With r2SCAN, we obtain for the point defect $\mathrm{In_{Ti}}$ in TiCr$_2$ [Fd$\bar{3}$m] (sublattice concentration 1/8) a lattice constant a of 6.829 Å, a ⟨d$_{NN}$⟩ (dopant site, 16-fold coordination) of 2.886 Å and a relative change in mean atomic volume of 0.908 %.
With BEEF-vdW, we obtain for WOF4 [P-1] a lattice constant a of 5.294 Å, a lattice constant b of 8.909 Å, a lattice constant c of 8.938 Å, an α of 111.96 deg, a unit-cell angle β of 92.48 deg and a unit-cell parameter γ of 92.81 deg.
With PBEsol, we obtain for strontium dihydroxide [Pnma] a lattice constant a of 9.793 Å, a lattice constant b of 3.883 Å and a lattice constant c of 5.927 Å.
With HSE06, we obtain for Mg$_4$Sn$_3$S$_7$ [Imm2] a lattice constant a of 3.802 Å, a lattice constant b of 5.548 Å, a lattice constant c of 27.75 Å, a calculated density of 3.845 g/cm³, a mean nearest-neighbour distance of 2.628 Å and a minimum distance from Mg to its nearest neighbors of 2.533 Å.
With r²SCAN+D3(BJ), we obtain for the point defect $\mathrm{Pd_{Ta}}$ (site 1 of 3) in tantalum(IV) selenide [P$\bar{6}$m2] (sublattice concentration 1/16) (remark: doubtful: the cells may differ in a second way, such as a distortion that only some of them made, so their differences needn't come from the stated change) a lattice constant a of 3.446 Å, a lattice constant c of 25.78 Å and a relative change in mean atomic volume of 0.273 %.
With r2SCAN, we obtain for Ti$_3$Co$_2$Al$_3$ [P$\bar{6}$2m] a lattice constant a of 6.735 Å, a lattice constant c of 2.948 Å, a calculated density of 4.911 g/cm³, a mean nearest-neighbour distance of 2.552 Å and a shortest interatomic distance of 2.496 Å.
Calculations on Ca$_2$FeCo$_3$Si$_2$P$_2$ [C2] (ε$_{biax}$ = +1.2% in the (001) plane) with r2SCAN yield a lattice constant a of 5.460 Å, a lattice constant b of 9.915 Å, a lattice constant c of 5.372 Å, a calculated density of 4.921 g/cm³, a mean nearest-neighbour distance of 2.368 Å and a minimum distance from Fe to its nearest neighbors of 2.192 Å.
With r2SCAN, we obtain for Sn$_4$Ge$_3$Si$_3$ [Imm2] (ε$_{biax}$ = -1.5% in the (001) plane) a lattice constant a of 4.134 Å, a lattice constant b of 4.155 Å, a lattice constant c of 30.27 Å, a calculated density of 4.963 g/cm³, a mean nearest-neighbour distance of 2.531 Å and a minimum distance from Si to its nearest neighbors of 2.423 Å.
With r2SCAN, we obtain for ZrPdAuTl [F-43m] a lattice constant a of 6.731 Å, a calculated density of 13.05 g/cm³ and a mean nearest-neighbour distance of 2.914 Å.
Calculations on the point defect $\mathrm{Cd_{In}}$ in famatinite-type InGa$_3$P$_4$ (sublattice concentration 1/4) with r2SCAN yield a lattice constant a of 5.546 Å, a lattice constant c of 11.16 Å, a ⟨d$_{NN}$⟩ (dopant site, 4-fold coordination) of 2.532 Å and a relative change in mean atomic volume of -0.228 %.
Calculations on Cr$_{23}$C$_6$ [Fm$\bar{3}$m] with PBE yield a lattice constant a of 10.547 Å. Experiment gives it a = 10.638 Å (cubic).
With AM05, we obtain for RuGa$_2$ [Fddd] a lattice constant a of 4.712 Å, a lattice constant b of 8.118 Å and a lattice constant c of 8.661 Å. Experimentally, RuGa2 (Fddd) has a = 8.19, c = 8.712 Å (orthorhombic TiSi2 type, ceramic, powder XRD, on the paper's own axes).